First-principles data

crystal & symmetry & system & method & remark & result & observed \\
\hline
orthorhombic CaMn$_2$O$_4$ & Cmcm & - & r2SCAN+U & - & electron mass (along a) 0.40 m_e; electron mass (along c) 1.1 m_e; electron mass (along b) 2.1 m_e & - \\
hexagonal Sr$_2$Pt$_7$Ga$_{12}$ & P-6 & C interstitial defect & r²SCAN & - & binding energy of one added C atom -2.27 eV; volume that one added C atom takes up 10.8 Å³; change of the cell's net moment with one C atom added 0.00 μB & - \\
rhombohedral BiSb$_3$Te$_6$ & R-3m & H interstitial defect, growth conditions giving the lowest defect formation energy & r2SCAN+rVV10 with HSE06 band edges & - & formation energy with Fermi level in mid gap 1.67 eV & - \\
monoclinic MgMn$_6$O$_{12}$ & Cc & - & r2SCAN+U & - & largest atomic moment 3.24 μB; magnetisation 0.00 T; lead of parallel spins over the best other order -18 meV per magnetic atom & - \\
orthorhombic Al$_2$BiSbO$_8$ & Immm & - & r²SCAN & - & electron effective mass 0.24 electron masses & - \\
hexagonal SrAs$_2$O$_6$ & P6$_3$/mcm & (10-11) face, film 5.9 angstroms in thickness & r2SCAN+D3(BJ) & - & surface energy 0.99 J/m² & - \\
CrAsO4 & Pnma & - & r²SCAN & - & density 4.72 g/cm³; energy above competing phases 19 meV/atom; cohesive energy 4.73 eV/atom & - \\
trigonal RbNbO$_3$ & P-31c & - & r²SCAN & - & volume 16.3 Å³ per atom & RbNbO3 (P-1): volume = 17.27 Å³/atom (diffraction) \\
rhombohedral Hf$_3$Al$_4$C$_6$ & R-3m & (0001) face, top layer Al, then C & r²SCAN & - & work function 4.15 eV & - \\
Co$_2$Al$_9$(001) [P2$_1$/c]/CuFeO$_2$(01-12) [R-3m] & - & - & r2SCAN+rVV10 with HSE06 band edges & this method failed a lab check: a barrier's change between two metals on one substrate & electron barrier 0.713 eV; hole barrier 1.00 eV & - \\
tetragonal BaSr$_2$InN & P4/mmm & - & r2SCAN+rVV10 & - & electrons per atom (filled shells, N 2p) 4.8; band centre from the Fermi level (filled shells, N 2p) -1.08 eV & - \\
rhombohedral K$_2$TlSbCl$_6$ & R3 & - & r2SCAN+rVV10 & - & mean Bader charge (K) 0.87 e; mean Bader charge (Tl) 0.75 e; mean Bader charge (Sb) 1.70 e; mean Bader charge (Cl) -0.70 e & - \\
Mg2Au2Al3 & C2/m & - & r²SCAN & - & states at the Fermi level per eV per atom of its element (Au 5d) 0.075; states at the Fermi level per eV per atom of its element (Al 3p) 0.36 & - \\
monoclinic SbO(AsO$_4$) & C2/c & n-type conduction & HSE06+SOC & - & highest power factor over relaxation time (300 K) 2.7 ×10¹⁰ W/(m K² s); highest power factor over relaxation time (600 K) 7.5 ×10¹⁰ W/(m K² s); highest power factor over relaxation time (900 K) 13 ×10¹⁰ W/(m K² s) & - \\
triclinic Cr(NH$_3$)$_2$HP$_2$O$_7$·3H$_2$O & P-1 & - & r2SCAN+U+rVV10 & - & electron mass (along b) 12 m_e & - \\
orthorhombic Sr$_3$AsN & Imma & - & r2SCAN+rVV10 & - & electron density of states mass 0.51 m_e; effective density of conduction states at 300 K 9.1e+18 per cm³; distance to the next conduction band 0.00 eV; hole mass 0.80 m_e; hole density of states mass 0.91 m_e; effective density of valence states at 300 K 2.2e+19 per cm³ & - \\
Tm3B5O12 & Pmna & C on O's site, site 4g at 0.25 0.34 0.25, in the growth that favours it most & r2SCAN with HSE06 band edges & further charges may be stable & formation energy with Fermi level in mid gap 4.38 eV & - \\
orthorhombic Bi$_2$ZnF$_{11}$ & Ibam & - & r²SCAN & - & permittivity at 633 nm (ε1) 2.3; permittivity at 633 nm (ε2) 0.08 & - \\
LaAu4Al & Cmmm & - & r²SCAN & - & mean Bader basin volume (La) 22.1 Å³; mean Bader basin volume (Au) 23.0 Å³; mean Bader basin volume (Al) 8.3 Å³ & - \\
trigonal BaSrNiF$_6$ & P-31c & - & r2SCAN+U & - & Curie Weiss temperature -0.36 K & - \\
monoclinic ordered Cd$_{0.4}$Zn$_{0.6}$O & Cm & under uniaxial strain of -1.2% in the [100] direction & HSE06 & - & computed band gap 1.61 eV & Cd0.4Zn0.6O (alloy, wurtzite, P63mc): optical gap = 2.95 eV (direct, electrodeposited polycrystalline film, optical transmission) \\
VMo5Ge2 & P-4m2 & - & r²SCAN & - & bulk modulus 245 GPa & - \\
VSn2S5Se & Cm & - & rVV10 & - & formation energy -0.55 eV per atom & - \\
hexagonal Ti$_3$Fe$_2$Ga$_3$ & P-62m & - & AM05 & - & computed band gap 0.00 eV & - \\